DFT results

At the DFT (r2SCAN) level, Y2PdAg (space group P4/mmm) shows a bulk modulus of 83 GPa.
According to DFT (r2SCAN), Na2Ca3Si3O10 (space group C2/c) has a bulk modulus of 80 GPa.
At the DFT (LDA) level, AgAuF8Na2 (space group Fmmm) shows a bulk modulus of 57 GPa.
According to PET-OMAD-S (machine-learned potential), CuNaS (space group P4/nmm) has a bulk modulus of 50 GPa.
At the DFT-PBEsol level, Al5NP4 (space group I-4) shows a bulk modulus of 102 GPa.
At the HSE06+D3 level, kieserite-type FeSO4·H2O (remark: D3 may have made this false) shows a bulk modulus of 54 GPa. Measurements on it find a bulk modulus of 45.2 GPa (high-pressure XRD).
According to r²SCAN+rVV10, chalcopyrite CdSb2Sn has a bulk modulus of 45 GPa.
At the EAM (force field) level, Ag5Al4 (space group Immm) shows a bulk modulus of 107 GPa.
At the DFT (r2SCAN) level, Au4Pd2Sr (space group I4/mmm) shows a bulk modulus of 116 GPa.
According to MACE-MPA-0 (machine-learned potential), Rh2PtInB (space group P4/mmm) has a bulk modulus of 193 GPa.
At the DFT (r2SCAN) level, O12Si5Zn2 (space group P212121) shows a bulk modulus of 38 GPa.
According to DFT (r2SCAN), CoGa4LaRh2 (space group R-3m) has a bulk modulus of 114 GPa.
At the r²SCAN+rVV10 level, SnSb2Se5 (space group P1) shows a bulk modulus of 12 GPa.
According to r²SCAN+rVV10, CuPt2Se4 (space group P2/m) has a bulk modulus of 91 GPa.
According to DFT (r2SCAN), NZr4 (space group P-3m1) has a bulk modulus of 121 GPa.
According to r²SCAN+rVV10, Y5C2Te3 (space group P63/mmc) has a bulk modulus of 87 GPa.
According to MACE-MPA-0 (machine-learned potential), Cd2Ga2O5 (space group R3m) has a bulk modulus of 128 GPa.
At the r²SCAN+U level, MgMn3O7 (space group R-3) shows a bulk modulus of 108 GPa.
At the r²SCAN+U level, perovskite CaMnO3 (space group Pnma) shows a bulk modulus of 194 GPa. Experiment gives it a bulk modulus of 173.4 GPa (orthorhombic perovskite, powder, synchrotron XRD in diamond anvil cell).
At the DFT-PBEsol level, Bi2ClInSe4 (space group C2/m) shows a bulk modulus of 42 GPa.
At the DFT (r2SCAN) level, BiHf2InNi2 (space group I-42d) shows a bulk modulus of 127 GPa.
At the DFT (r2SCAN) level, CePtAl2 (space group Cmcm) shows a bulk modulus of 83 GPa.
According to PET-OMAD-S (machine-learned potential), AgGaS3Zn (space group Cm) has a bulk modulus of 70 GPa.
According to DFT (r2SCAN), Cu2Na2O6Te (space group C2/m) has a bulk modulus of 78 GPa.
At the rVV10, Reuss's bound, as under hydrostatic pressure level, 2H-S2Sn shows a bulk modulus of 30 GPa. As measured, it has a bulk modulus of 27.9 GPa.
At the r²SCAN+rVV10 level, CuGaSe2SiTe2 (space group C2) shows a bulk modulus of 43 GPa.
According to DFT (r2SCAN), Ga3NiRh4 (space group Pmmm) has a bulk modulus of 216 GPa.
At the DFT (r2SCAN) level, B2Ca2O7Si (space group P-421m) shows a bulk modulus of 155 GPa.
According to r²SCAN+rVV10, Cl2ORu (space group Immm) has a bulk modulus of 55 GPa.
According to PET-OMAD-S (machine-learned potential), C3Hf2OTi2 (space group R-3m) (external pressure of 15 GPa) has a bulk modulus of 282 GPa.
At the r²SCAN+rVV10 level, AgBaSe3Y (space group Cmcm) shows a bulk modulus of 51 GPa.
According to r²SCAN+U, Ca2MnTa2O8 (space group C2/c) has a bulk modulus of 118 GPa.